Computed values

ZrRhPdAg (Pmmm)
functional: PBEsol+DMFT
Sommerfeld constant: 1.804 mJ/(mol K²)

Sc$_2$FeAuC (P4/mmm), at a pressure of 4 GPa
functional: PBEsol+DMFT
Sommerfeld constant: 10.595 mJ/(mol K²)

D019 WCo3 (P63/mmc), -0.8% biaxial strain in the (10-10) plane
functional: PBEsol+DMFT
Sommerfeld constant: 17.304 mJ/(mol K²)

Sn$_2$VSe$_4$Te$_2$ (P3m1)
functional: PBEsol+DMFT
Sommerfeld constant: 10.863 mJ/(mol K²)

ZrNbAl$_4$ (F$\bar{4}$3m)
functional: PBEsol+DMFT
Sommerfeld constant: 5.178 mJ/(mol K²)

MgLaNi2Si2 (P-3m1), (11-20) surface, 6.1 Å film
functional: PBEsol+DMFT
Sommerfeld constant: 11.466 mJ/(mol K²)

Ru3PtNi2 (Pmma)
functional: PBEsol+DMFT
Sommerfeld constant: 26.940 mJ/(mol K²)

MoFe$_2$Al (Fm$\bar{3}$m)
functional: PBEsol+DMFT
remark: not the ground state
Sommerfeld constant: 27.288 mJ/(mol K²)

Pd$_3$Au (I4/mmm), (100) in-plane biaxial strain of -0.75%
functional: PBEsol+DMFT
Sommerfeld constant: 16.640 mJ/(mol K²)

W$_2$Mo$_2$CrN$_5$ (P3m1), -1.5% [0001] uniaxial strain
functional: PBEsol+DMFT
Sommerfeld constant: 30.59 mJ/(mol K²)

Ti$_3$CAs (Cmcm)
functional: PBEsol+DMFT
Sommerfeld constant: 5.940 mJ/(mol K²)

SrNiSiN (P4/nmm)
functional: PBEsol+DMFT
Sommerfeld constant: 3.084 mJ/(mol K²)

Zr3FeRh2 (P4/mmm)
functional: PBEsol+DMFT
Sommerfeld constant: 20.790 mJ/(mol K²)

C54 TiSi$_2$ (Fddd), [100], [001] shear strain component = +2.25%
functional: PBEsol+DMFT
Sommerfeld constant: 2.874 mJ/(mol K²)
observed: TiSi2 (Fddd): Sommerfeld coefficient = 3.36 mJ/(mol K²) (from 1.6 to 22 K, from the heat capacity, on a single crystal)

Ni$_5$Si (Pmmn)
functional: PBEsol+DMFT
Sommerfeld constant: 24.402 mJ/(mol K²)

SrScNiAs2 (I-4m2)
functional: PBEsol+DMFT
Sommerfeld constant: 13.940 mJ/(mol K²)